[r2SCAN+rVV10] TiTeI (space group C2/m, no. 12): density = 5.54 g/cm³, energy above competing phases = 3 meV/atom, cohesive energy = 3.86 eV/atom, states at Fermi level = 0.24 per eV per atom
[r2SCAN+U fit to orders, Monte Carlo] Y2MnFeO6 (space group P21/c, no. 14), transition: Néel: Néel temperature by the fit to orders = 160 K
[r2SCAN+U] Y3CrO6 (space group R3, no. 146): magnetic moment = 0.00 μB/atom
[DFT (r2SCAN)] LiMn3O4 (space group Cmmm): density = 4.92 g/cm³, energy above competing phases = 29 meV/atom, cohesive energy = 4.84 eV/atom, states at Fermi level = 0.17 per eV per atom
[PET-OMat-S (machine-learned potential)] w-boron nitride, -2% isotropic strain within the (10-10) plane: volume = 5.8 Å³/atom [expt.: unstrained BN (F-43m): volume = 5.91 Å³/atom (diffraction)]
[DFT (PBE)] LuRhSn (space group P-62m): magnetic moment = 0.00 μB/atom
[DFT (r2SCAN)] LiO3 (space group I41md) (remark: the magnetic order is undecided): largest atomic moment = 0.31 μB, magnetisation = 0.15 T, lead of parallel spins over the best other order = 0.4 meV per magnetic atom
[DFT (r2SCAN)] NaCo2InS4 (space group P-3m1, no. 164): density = 4.05 g/cm³, cohesive energy = 3.86 eV/atom
[r2SCAN+U] CrTiO4 (space group Pmn21, no. 31): formation energy = -2.66 eV/atom
[r2SCAN+U] Li4Fe3MoO8 (space group R-3m, no. 166): energy above competing phases = 20 meV/atom
[DFT (r2SCAN)] stannite-type copper zinc silicon sulfide: density = 4.05 g/cm³, energy above competing phases = -12 meV/atom, cohesive energy = 3.89 eV/atom [expt.: Cu2ZnSiS4 (α, orthorhombic): density = 3.94 g/cm³ (experimental density)]
[PBEsol+DMFT at 600 K with a fixed double counting, paramagnetic] LiNi2Si (space group Fm-3m, no. 225): paramagnet's gap by DMFT = 0.0 eV, mass enhancement by DMFT = 1.3, electronic heat capacity coefficient γ by DMFT, per formula unit = 6.0 mJ/(mol K²), largest instantaneous local moment along one axis by DMFT = 0.95 μB, paramagnet's largest lasting local moment along one axis by DMFT = 0.1 μB